DFT results

r2SCAN+rVV10 and r2SCAN predicts that GeSbP (Pm) has a C11 of 78.0 GPa, a C12 of 12.0 GPa, a C13 of 14.8 GPa, a C22 of 120 GPa, a C23 of 19.9 GPa and a C33 of 61.2 GPa.
r2SCAN with spin–orbit coupling gives AgBiIn4S8 (R3m) (remark: The undoped crystal's own electrons and holes change the coefficient by 10 μV/K or more up to 10¹⁸ per cm³ at 300 K, up to 10¹⁹ at 600 K and up to 10²⁰ at 900 K, and the second set's often at heavier doping and lower temperature too. Those values, of which some even have their sign reversed, hang on the gap, and on giving electrons and holes the same relaxation time. r2SCAN usually makes a gap too narrow. HSE06 gives these bands a gap of 0.66 eV) a 300 K intrinsic carrier concentration of 4.9e+16 cm⁻³, a 600 K intrinsic carrier concentration of 2.8e+18 cm⁻³ and a 900 K intrinsic carrier concentration of 1.3e+19 cm⁻³.
PET-OMat-S (machine-learned potential) predicts that Li2SnGeS4 (Cm) (remark: without LO-TO splitting) has a highest Γ-point phonon frequency of 366 cm⁻¹.
r2SCAN gives Ti3NbN4 (Pm-3m) a ρph(300 K) along the best-conducting direction (r2SCAN, SOC-corrected where applicable) of 25.77 μΩ cm.
revTPSS gives defect chalcopyrite HgGa2S4 a formation energy of -0.5 eV atom⁻¹.
PET-OMat-S+D3(BJ) (machine-learned potential) gives Mg3HgZn2Te6 (P3m1) a formation energy of -0.5 eV atom⁻¹.
r2SCAN gives Sr3Ag4Sn4 (Immm) a Sr-4d N(EF) per eV per Sr atom of 0.36, an Ag-4d N(EF) per eV per Ag atom of 0.075, a Sn-5s N(EF) per eV per Sn atom of 0.029 and a Sn-5p N(EF) per eV per Sn atom of 0.64.
r2SCAN predicts that SrAuSn2 (Cmcm) has a plasma frequency of 4.40 eV, a root-mean-square Fermi velocity of 7.99 ×10⁵ m/s, a λ × ρ0 of 21.6 ×10⁻¹⁶ Ω m², a minimum plasma frequency of 2.31 eV, a maximum plasma energy ħω_p of 5.22 eV and a figure of merit ρλ along the optimal transport axis of 16.0 ×10⁻¹⁶ Ω m².
r2SCAN predicts that YSc5Cu6 (Immm) has a C44 of 39.7 GPa, a C55 of 36.8 GPa and a C66 of 42.5 GPa.
rVV10 predicts that Zn2SiGeSe6 (R3) (uniaxial strain ∥ [0001]: -0.75%) has a softest optical mode frequency at q = 0 (negative if unstable) of 60.51 cm⁻¹.
r2SCAN+rVV10 predicts that ZnSnSbAs (Cc) has an average phonon frequency of the Zn atoms of 145 cm⁻¹, an average phonon frequency of the Sn atoms of 131 cm⁻¹, an average phonon frequency of the Sb atoms of 125 cm⁻¹ and an average phonon frequency of the As atoms of 170 cm⁻¹.
HSE06 gives Sr2AuSb (Fm-3m) a theoretical Eg^dir of 0.98 eV.
r2SCAN+rVV10 predicts that Zr2InN(0001)/lanthanum yttrium oxide (100) (remark: this method failed a lab check: work of separation) has a work of separation of 2.15 J/m2.
As measured, C10H8N2O3S (P-1) has a volume of 9.97 Å³/atom (293 K, diffraction). r2SCAN+rVV10 gives C10H8N2O3S (P-1) a mean atomic volume of 9 A^3/atom.
r2SCAN predicts that SrB3O5F (P2_1) has a crystal density of 4.05 g cm⁻³, a signed distance to the hull of all other phases (positive above) of 4 meV per atom and an E_coh per atom of 6.52 eV atom⁻¹.
r2SCAN+rVV10 shifted to the HSE06 gap gives GaC4N2H4Cl3 (C2/c) a static index of refraction (electronic only) of 1.76, an ε∞ of 3.10, a n(589 nm) of 1.80, a long-wavelength refractive-index anisotropy of 0.079, a birefringence Δn at 589 nm of 0.084 and a reciprocal dispersive power of 29.
r2SCAN+rVV10 predicts that the ordered In0.5Ga0.5N (001) surface (I-42d) (remark: may be polar) has a surface energy γ of 2.5 J/m2.
r2SCAN+U and HSE06 predicts that SrV2F6 (P-31m) has an ε∞ of 2.18, an ionic part of the relative permittivity of 3.02, a refractive index of 1.48, a birefringence of 0.039, a reflectance in the transparent region below the gap of 0.037 and a clamped-ion polarisability of 9.00 Å³ per formula unit.
r2SCAN+rVV10 gives Bi3InTe6 (P2_1/m) a crystal density of 7.05 g cm⁻³, a signed distance to the hull of all other phases (positive above) of 4 meV per atom and an E_coh per atom of 2.83 eV atom⁻¹.
PBEsol predicts that Ta3TiV2Pt2 (I4mm) has a mean atomic volume of 16 A^3/atom.
r2SCAN shifted to the HSE06 gap predicts that Ag2PbGeF8 (P2/m) has an E_onset (direct absorption, α = 1/μm) of 4.37 eV, a theoretical absorption threshold measured from the band-gap energy of 0.57 eV, an E_onset (direct absorption, α = 10/μm) of 6.35 eV, a linear absorption coefficient (direct transitions, 589 nm) of 0.00 per μm and a photovoltaic efficiency limit of a 0.5 μm film from direct optical transitions of 0.0 %.
r2SCAN predicts that La2MgAg3 (P-3m1) has a L* of 80, an a* (CIELAB colour) of 1, a yellowness (b*) of 11 and a metric chroma C*ab of 11.
vdW-DF-cx gives a Nb atom occupying an Al lattice site in β-AgAlO2 (sublattice concentration 1/8) (remark: doubtful: it includes the strain energy of another functional's geometry) a ΔE_sub of 1.8 eV.
r2SCAN+rVV10 predicts that FrBiS2 (R-3m) has a theoretical Eg^dir of 1.84 eV, a theoretical band gap with SOC of 1.01 eV and a theoretical Eg^dir (with SOC) of 1.33 eV.
r2SCAN gives ordered Ta1.5Nb1.5Ru (Immm) a plasma frequency of 5.28 eV, a root-mean-square Fermi velocity of 6.72 ×10⁵ m/s, a λ × ρ0 of 12.9 ×10⁻¹⁶ Ω m², a minimum plasma frequency of 4.20 eV, a maximum plasma energy ħω_p of 5.76 eV and a figure of merit ρλ along the optimal transport axis of 10.9 ×10⁻¹⁶ Ω m².
r2SCAN with HSE06 band edges predicts that a Cd antisite on the Zn site in MgCd2ZnO4 (Imma) (at the allowed chemical potentials that minimize its formation energy) has a defect formation energy at the valence band maximum (q = 0) of 0.07 eV.
r2SCAN predicts that a Ge atom occupying a Ga lattice site (next to 1 Ga and 3 Pt) in Y3PtGa3 (P-1) (sublattice concentration 1/12) has an a-axis length of 4.328 Å, a lattice constant b of 5.748 Å, a length of lattice vector c of 13.57 Å, an average distance from the impurity site to the 4 nearest atoms of 2.660 Å and a ΔV_atom/V_atom of -0.173 %.
HSE06 with spin–orbit coupling gives TeSe3O (P1) an intrinsic S(900 K) along the σ_max axis of -637 uV/K, an intrinsic thermopower along the second most conductive direction at 900 K of 242 uV/K and an intrinsic thermopower along the third most conductive direction at 900 K of -82 uV/K.
HSE06 gives NaCr(SO4)2 (C2/m) a size of the largest magnetic moment inside any chromium atomic sphere of 2.45 Bohr magnetons.
r2SCAN predicts that Tb3CuSnS7 (P63) has a wavenumber ν̃ of the most intense IR line of 202 cm⁻¹, an integrated molar absorption coefficient of the strongest IR band of 991 km/mol, a sum of infrared (IR) band intensities of 4598 km/mol and an ωLO,max of 397 cm⁻¹.
WC predicts that Pd2MgCu3 (P4/mmm) (keeping the Pd2AgCu3 lattice) has a mean density of states in a window of roughly ±0.2 eV centred on EF of 0.341 states/eV per atom.
r2SCAN+U predicts that Ba2VO4 (P2_1/c) (remark: not an altermagnet) has a transport spin polarization for the optimal current direction of 0.00 %, a max. AM spin splitting of 0.00 eV and an average altermagnetic (AM) splitting of opposite-spin bands of 0.000 eV.